DFT results

1T-zirconium diselenide in P-3m1 by optB86b-vdW (remark: without LO-TO splitting) => ω_max(Γ) 245 cm^-1
YCu4Zn2 in I4/mmm, (001) biaxial strain, ε = +0.75% by SevenNet-0 (machine-learned potential) (remark: without LO-TO splitting) => ω_max(Γ) 248 cm^-1
Cs4CrTe4 in I-42m by MACE-MPA-0 (machine-learned potential) (remark: without LO-TO splitting) => ω_max(Γ) 250 cm^-1
BaSr2In in I4/mmm by PET-OMat-S (machine-learned potential) (remark: without LO-TO splitting) => ω_max(Γ) 102 cm^-1
NaInTiF6 in P312 by HSE06 (remark: without LO-TO splitting) => ω_max(Γ) 596 cm^-1
Cs3SO4Br in P-43m by SevenNet-l3i5 (machine-learned potential) (remark: without LO-TO splitting) => ω_max(Γ) 984 cm^-1
N2S3O2 in C2/c, at 2 GPa by r²SCAN+D3(BJ) (remark: without LO-TO splitting) => ω_max(Γ) 1207 cm^-1
V2Te in P4/nmm, fixed Ta2Te cell by HSE06+D3(BJ) (remark: doubtful: a control may not isolate what it is meant to, or may not be quite as described; without LO-TO splitting) => ω_max(Γ) 345 cm^-1
Pt5Ni4Cu in P4/mmm by EAM (force field) (remark: without LO-TO splitting) => ω_max(Γ) 245 cm^-1
Sc4Al3GaO12 in P-1 by GGA-PBEsol (remark: without LO-TO splitting) => ω_max(Γ) 699 cm^-1
Fe7Sn7F34 in C2/m by GGA-PBEsol (remark: not the ground state; without LO-TO splitting) => ω_max(Γ) 513 cm^-1
K4H4TeSSe2 in Cm by HSE12s (remark: without LO-TO splitting) => ω_max(Γ) 2689 cm^-1
Ba3YScS6 in R-3c by r²SCAN+rVV10 (remark: without LO-TO splitting) => ω_max(Γ) 324 cm^-1
Cs2Mg2(SO4)3 in P213 by HSE06 (remark: without LO-TO splitting) => ω_max(Γ) 1244 cm^-1
Ga2Y2BN5 in Imm2 by r²SCAN (remark: without LO-TO splitting) => ω_max(Γ) 824 cm^-1
LaPtGaSi in Cmcm by PET-OMat-S (machine-learned potential) (remark: without LO-TO splitting) => ω_max(Γ) 318 cm^-1
La4N2Te3 in C2/m by r²SCAN+rVV10 (remark: without LO-TO splitting) => ω_max(Γ) 552 cm^-1
PdPbF6 in R-3, (0001) biaxial strain, ε = -2% by r²SCAN (remark: without LO-TO splitting) => ω_max(Γ) 566 cm^-1
CaTaNO2 in P4mm by GGA-PBEsol (remark: without LO-TO splitting) => ω_max(Γ) 773 cm^-1
CuPdP in F-43m by HSE06 (remark: without LO-TO splitting) => ω_max(Γ) 272 cm^-1
LaRhAs in I41md, (001) biaxial strain, ε = -1.5% by PET-OMat-S (machine-learned potential) (remark: without LO-TO splitting) => ω_max(Γ) 226 cm^-1
Ag2ZnVTe4 in I-4 by r²SCAN (remark: without LO-TO splitting) => ω_max(Γ) 268 cm^-1
Sn2Si3Ge3 in Pm, -1% uniaxial strain along [001] by GGA-PBEsol (remark: without LO-TO splitting) => ω_max(Γ) 387 cm^-1
TiCu3 in Pmmn by r²SCAN (remark: without LO-TO splitting) => ω_max(Γ) 276 cm^-1
Ti3Cu2 in I4/mmm by EAM (force field) (remark: without LO-TO splitting) => ω_max(Γ) 285 cm^-1
RhTeS2 in C2/m, (001) biaxial strain, ε = +0.8% by HISS (remark: without LO-TO splitting) => ω_max(Γ) 383 cm^-1
Mg2P2Se6 in C2/m by r²SCAN+rVV10 (remark: without LO-TO splitting) => ω_max(Γ) 497 cm^-1
CsNa2Sb in R3m by SevenNet-0 (machine-learned potential) (remark: without LO-TO splitting) => ω_max(Γ) 159 cm^-1
InAl3N2As2 in P3m1, [1-100], [11-20] shear strain component = +1.2% by MACE-MPA-0 (machine-learned potential) (remark: without LO-TO splitting) => ω_max(Γ) 659 cm^-1
SnSiC3 in R-3m, fixed GeSiC3 cell by r²SCAN+rVV10 (remark: without LO-TO splitting) => ω_max(Γ) 1312 cm^-1
cubic ceria by r²SCAN+D3(BJ) (remark: without LO-TO splitting) => ω_max(Γ) 440 cm^-1 [measured: highest zone-centre phonon 465 cm⁻¹ (fluorite)]
β-copper tetraborate by r²SCAN+U (remark: without LO-TO splitting) => ω_max(Γ) 1217 cm^-1